Crystal; Symmetry; Theory; Volume [Å³/atom]; experiment
O3SeSr; No. 14; PBE; 17.2; O3SeSr (P21/m): volume = 15.29 Å³/atom (295 K, diffraction)
ThV2Ge2 (thorium vanadium germanide); No. 139; r2SCAN; 18.8; -